Simulation summary

According to PBEsol+D3(BJ), Be2ZnSe3 (beryllium zinc selenide) (Cc, No. 9) has a computed E_gap of 2.45 eV.

In the lab, HgGa2S4 (I-4) shows a band gap of 2.84 eV (300 K, same data interpreted as direct gap, unpolarized, optical measurements). According to SCAN, defect chalcopyrite HgGa2S4 has a computed E_gap of 1.98 eV.

At the TPSS level, Mg2Ni (I4/mcm) shows a computed E_gap of 0.00 eV.

At the DFT-HSE06 level, YRu2GeC (Cmcm) shows a computed E_gap of 0.00 eV.

According to revPBE0+SOC, FrKBr2 (francium potassium bromide) (R-3m, No. 166) has a computed E_gap of 5.84 eV.

According to TM, SrNiRuSiGe (Imm2, No. 44) (periodic 1/1 multilayer) has a computed E_gap of 0.00 eV.

According to HSEsol, PuAl3 intermetallic (Pm-3m, No. 221) has a computed E_gap of 0.00 eV.

In experiments on GeO2 (P3121), the band gap is 6.6 eV (hexagonal, quartz type). According to DFT-HSE06, quartz-type GeO2 has a computed E_gap of 5.46 eV.

When SnO2 (P42/mnm) is measured, the band gap is 3.6 eV (300 K, optical). According to DFT-HSE06, SnO2 (tin oxide) (I-42d, No. 122) has a computed E_gap of 4.01 eV.

According to r²SCAN+rVV10, CuAu2AlTe4 (I-42m) has a computed E_gap of 0.00 eV.

According to DFT-HSE06, Cr4Al (I4/m) has a computed E_gap of 0.00 eV.

At the DFT-HSE06 level, Pu(PO4)F (Pnma, No. 62) shows a computed E_gap of 2.93 eV.